Calculated properties

1. CsK2Bi (space group Fm-3m, #225): DFT-r2SCAN mass density 4.11 g/cm^3, formation energy with respect to competing phases -13 meV/atom, cohesive energy E_c 1.70 eV per atom
2. NaRh2Zn3 (space group P6/mmm): DFT-r2SCAN mass density 7.15 g/cm^3, cohesive energy E_c 2.97 eV per atom, density of states at the Fermi level 0.61 per eV per atom
3. FeCo2Ge6 (space group P-3m1, #164): DFT-r2SCAN mass density 7.43 g/cm^3, cohesive energy E_c 4.09 eV per atom, density of states at the Fermi level 0.311 per eV per atom
4. KHPO3F (space group P21/c, #14): r2SCAN+rVV10 mass density 2.50 g/cm^3, formation energy with respect to competing phases 14 meV/atom, cohesive energy E_c 4.62 eV per atom
5. CeRh5As3 (space group Cmcm, #63): DFT-PBE mass density 9.32 g/cm^3, formation energy with respect to competing phases 105 meV/atom, cohesive energy E_c 5.26 eV per atom, density of states at the Fermi level 1.01 per eV per atom
6. CsIn3As2Se2 (space group I-4m2): r2SCAN+rVV10 mass density 5.34 g/cm^3, formation energy with respect to competing phases 26 meV/atom, cohesive energy E_c 3.26 eV per atom
7. ordered Pd2Sb0.5P0.5 (space group Cmc21, #36): DFT-r2SCAN mass density 9.83 g/cm^3, formation energy with respect to competing phases 13 meV/atom, cohesive energy E_c 4.19 eV per atom, density of states at the Fermi level 0.31 per eV per atom
8. B2 TlBr: r2SCAN+rVV10 mass density 7.68 g/cm^3, cohesive energy E_c 2.87 eV per atom [lab value: density = 7.56 g/cm³ (CsCl type), cohesive energy = 111.5 kcal/mol, or 2.418 eV per atom (CsCl type)]
9. Tb3NbO7 (space group Amm2): DFT-PBE mass density 7.47 g/cm^3, formation energy with respect to competing phases 36 meV/atom
10. Ti14OsSb (space group Pm-3m, #221): DFT-r2SCAN mass density 5.90 g/cm^3, formation energy with respect to competing phases 5 meV/atom, cohesive energy E_c 4.98 eV per atom, density of states at the Fermi level 0.58 per eV per atom
11. TlY2CoO5 (space group Immm, #71): DFT-r2SCAN mass density 7.39 g/cm^3, formation energy with respect to competing phases 92 meV/atom, cohesive energy E_c 5.80 eV per atom
12. Lu3AlO6 (space group Cm, #8): DFT-PBEsol mass density 8.126 g/cm^3, avg. NN distance r_NN 2.010 Å, lattice parameter a 11.70 Å, length of lattice vector b 3.285 Å, cell parameter along the c axis 7.146 Å, ∠(a, c) of the conventional cell 105.3 deg
13. LiNi2O4 (space group P2/m, #10): r2SCAN+U mass density 4.73 g/cm^3, formation energy with respect to competing phases 45 meV/atom
14. Ba2Ni2O5 (space group I41/amd, #141): DFT-PBEsol mass density 5.84 g/cm^3
15. LaMnCoGe2 (space group P4/nmm, #129): DFT-r2SCAN mass density 7.15 g/cm^3, formation energy with respect to competing phases -11 meV/atom, cohesive energy E_c 4.53 eV per atom, density of states at the Fermi level 0.49 per eV per atom
16. KNaPtAs2 (space group P21/c, #14): DFT-r2SCAN mass density 6.23 g/cm^3, formation energy with respect to competing phases 31 meV/atom, cohesive energy E_c 3.27 eV per atom
17. CsHg(CO3)F (space group P-6): DFT-r2SCAN mass density 5.70 g/cm^3, formation energy with respect to competing phases -48 meV/atom, cohesive energy E_c 4.20 eV per atom
18. Na16In4S7 (space group Cmmm, #65): r2SCAN+rVV10 mass density 2.77 g/cm^3, formation energy with respect to competing phases 24 meV/atom, cohesive energy E_c 2.87 eV per atom, density of states at the Fermi level 0.07 per eV per atom
19. omeiite (OsAs2): DFT-PBEsol mass density 11.16 g/cm^3, avg. NN distance r_NN 2.442 Å, lattice parameter a 5.428 Å, length of lattice vector b 6.194 Å, cell parameter along the c axis 3.010 Å, average Os-site bond length (6 nearest neighbors) 2.469 Å [lab value: density = 11.21 g/cm³ (omeiite), a = 5.406, b = 6.175, c = 2.994 Å (298 K, diffraction, on the paper's own axes)]
20. SrV2O6 (space group I4/mmm, #139): r2SCAN+rVV10 mass density 4.13 g/cm^3, formation energy with respect to competing phases 216 meV/atom, cohesive energy E_c 5.86 eV per atom
21. rock-salt SrTe: DFT-PBE mass density 4.71 g/cm^3, formation energy with respect to competing phases -899 meV/atom, cohesive energy E_c 3.76 eV per atom [lab value: density = 4.83 g/cm³ (rock-salt), cohesive energy = 165 kcal/mol]
22. VO (space group Amm2, #38): r2SCAN+U mass density 5.53 g/cm^3, formation energy with respect to competing phases 33 meV/atom [lab value: VO (Fm-3m): density = 5.92 g/cm³ (crystal contains vacancies, below X-ray density, mass and volume)]
23. CsAu (space group Fm-3m, #225): r2SCAN+rVV10 mass density 6.04 g/cm^3, cohesive energy E_c 2.51 eV per atom [lab value: CsAu (CsCl type, Pm-3m): density = 7.065 g/cm³]
24. YRh2P2 (space group I4/mmm, #139): DFT-r2SCAN mass density 7.67 g/cm^3, formation energy with respect to competing phases 69 meV/atom, cohesive energy E_c 5.54 eV per atom, density of states at the Fermi level 0.43 per eV per atom
25. MgCdMn2O4 (space group Cmmm, #65): PBE+U mass density 5.59 g/cm^3
26. LiSr2Ge6 (space group Amm2): DFT-r2SCAN mass density 5.08 g/cm^3, formation energy with respect to competing phases 174 meV/atom, cohesive energy E_c 3.45 eV per atom, density of states at the Fermi level 0.36 per eV per atom
27. Hf2CuZn (space group Fm-3m): DFT-r2SCAN mass density 11.67 g/cm^3, cohesive energy E_c 4.66 eV per atom, density of states at the Fermi level 0.77 per eV per atom
28. V2GaN (space group P63/mmc): DFT-r2SCAN mass density 6.61 g/cm^3, formation energy with respect to competing phases -4 meV/atom, cohesive energy E_c 5.11 eV per atom, density of states at the Fermi level 0.68 per eV per atom
29. KI3Br3 (space group P1, #1): r2SCAN+rVV10 mass density 4.12 g/cm^3, formation energy with respect to competing phases 37 meV/atom, cohesive energy E_c 1.98 eV per atom
30. NaFe2F6 (space group P2, #3): r2SCAN+U mass density 3.71 g/cm^3, formation energy with respect to competing phases 32 meV/atom
31. LiCoPO4 (space group Cc): r2SCAN+U mass density 3.18 g/cm^3
32. double perovskite La2FeCrO6 (space group R-3, #148): DFT-PBE mass density 6.62 g/cm^3, formation energy with respect to competing phases 8 meV/atom, cohesive energy E_c 6.20 eV per atom